First-principles data

Formula  Symmetry  Case  Functional  Remark  Result  measured
ThAsSe  P4/nmm  -  r²SCAN  -  K0 91 GPa  -
orthorhombic niobium tungsten boride (NbWB)  Cmcm  -  GGA-PBEsol  -  density of electronic states g(E) within roughly 0.2 eV on either side of the Fermi level 0.323 states/eV per atom  -
Ca2MgSb2  Cmc21  holes  r2SCAN with spin–orbit coupling  The undoped crystal's own electrons and holes change the coefficient by 10 μV/K or more up to 10¹⁸ per cm³ at 900 K, and the second set's often at heavier doping and lower temperature too. Those values hang on the gap, and on giving electrons and holes the same relaxation time. r2SCAN usually makes a gap too narrow. HSE06 gives these bands a gap of 0.85 eV  Seebeck coefficient (1e+18 cm⁻³ doping, 900 K) 287 μV/K; Seebeck coefficient (1e+19 cm⁻³ doping, 900 K) 347 μV/K; Seebeck coefficient (1e+20 cm⁻³ doping, 900 K) 181 μV/K; Seebeck coefficient (1e+21 cm⁻³ doping, 900 K) 69 μV/K  -
cubic magnesium gallium nitride (Mg₆Ga₂N)  Fm-3m  -  GGA-PBEsol  -  K0 56 GPa  -
rhombohedral actinium rhodium hydride (AcRhH₆)  R-3m  -1% biaxial strain parallel to (0001)  HSE  -  lowest zone-center optical phonon frequency (negative if imaginary) 84.97 cm-1  -
alpha-plumbous oxide  -  +1.6% uniaxial strain parallel to [100]  CAM-B3LYP  -  computed minimum direct band gap 5.933 eV  unstrained PbO (P4/nmm): smallest direct gap = 2.84 eV (300 K, optical absorption)
cubic Y₃Al₅O₁₂(110) grown on cubic PbS(110)  -  -  r2SCAN+rVV10  -  shortest film–substrate distance 2.18 Å  -
tetragonal Tl₄TeBr₂  I-42d  -  r2SCAN with spin–orbit coupling  -  VB spin splitting 0.00 meV; spin-orbit-induced spin splitting in the conduction band 9 meV  -
BaYF5  C2/c  electrons  r2SCAN with spin–orbit coupling  -  maximum PF/τ at 300 K 16 ×10¹⁰ W/(m K² s); maximum PF/τ at 600 K 25 ×10¹⁰ W/(m K² s); maximum PF/τ at 900 K 27 ×10¹⁰ W/(m K² s)  -
Ba3SrMo4O16  P-4  -  r2SCAN+U  -  ρ_calc 4.86 g cm⁻³; E_hull (compound itself excluded from the hull) 4 meV per atom  -
Rb3NaW2O8  P-3m1  -  HSE  -  computed Eg^dir 6.54 eV; computed band gap with SOC 6.49 eV; computed smallest same-k valence-to-conduction gap with SOC 6.52 eV  -
orthorhombic La₇AsN₅  Cmcm  -  r²SCAN  -  enthalpy of formation -1.47 eV atom⁻¹  -
RhPtAl2  Cmmm  neutral Pt vacancy, 32-atom cell, from the pure elements  MS-PBEl  doubtful: it includes the strain energy of another functional's geometry  E_f 2.02 eV  -
tetragonal cesium magnesium fluoride (Cs₂MgF₄)  I4/mmm  -  r2SCAN with spin–orbit coupling  -  VB spin splitting 0.00 meV; α (VB spin splitting) 0.00 eV Å; spin-orbit-induced spin splitting in the conduction band 0.00 meV; linear spin-splitting coefficient of the conduction band 0.00 eV Å  -
tetragonal Zr-Mn-Ni compound Zr₄MnNi  I422  -  r²SCAN  -  enthalpy of formation -0.14 eV atom⁻¹  -
La2Cu7Ga3  P2/m  -  r²SCAN  -  N_5d(EF) of La in states/(eV·La atom) 0.79; N_4f(EF) of La in states/(eV·La atom) 0.092; N_3d(EF) of Cu in states/(eV·Cu atom) 0.11; N_4s(EF) of Ga in states/(eV·Ga atom) 0.041; N_4p(EF) of Ga in states/(eV·Ga atom) 0.49  -
full-Heusler HfNi₂Sn  Fm-3m  (110) surface, film thickness 11.0 Å  r2SCAN+rVV10  -  electron work function 4.31 eV  -
wurtzite-derived β-copper(I) gallium oxide  -  -  r²SCAN  without LO-TO splitting  maximum zone-center phonon frequency (no LO-TO splitting) 714 cm-1  CuGaO2 (rhombohedral delafossite, R-3m): highest zone-centre phonon = 729 cm⁻¹ (Raman spectroscopy)
cubic beryllium telluride (BeTe)  F-43m  -  HSEsol  -  enthalpy of formation -0.50 eV atom⁻¹  -
triclinic yttrium manganese bromide (Y₆MnBr₁₀)  P-1  -  r2SCAN+rVV10  -  electron effective mass along an axis tilted 13 degrees from [1−10] 6.7 m_0; electron effective mass along an axis tilted 18 degrees from [11−1] 8.2 m_0; electron effective mass along an axis tilted 19 degrees from [111] 45 m_0  -
marcasite-type ruthenium ditelluride  -  -  r²SCAN  -  elastic shear modulus 75.7 GPa; Young modulus 186 GPa; transverse contraction ratio 0.23; ρ_calc 8.53 g cm⁻³; bulk modulus B 115 GPa; elastic anisotropy (universal index) 0.41  RuTe2 (pyrite, Pa-3): density = 9.066 g/cm³
orthorhombic zinc platinum oxide (Zn₂PtO₄)  Imma  for T = 600 K  r²SCAN  -  heat-carrier mean free path (median) 60 nm; median speed of heat-carrying phonons 2.8 km s⁻¹; median heat-carrier lifetime 19 ps  -
hexagonal Ca-Ir-Sn compound CaIrSn  P-62m  193Ir Mössbauer spectroscopy  r²SCAN  -  site-averaged isomer shift δIS (rel. to Ir metal) 0.68 mm/s  -
1L-TiS₃ in contact with Ru(0001)  -  -  r2SCAN+rVV10  the sheet didn't stay whole  unrelaxed work of separation W_sep 2.92 J/m²; out-of-plane spacing between the 2D layer and the electrode 2.16 Å; contact work function 5.25 eV; vacuum level (VL) shift due to the added sheet -0.313 eV  -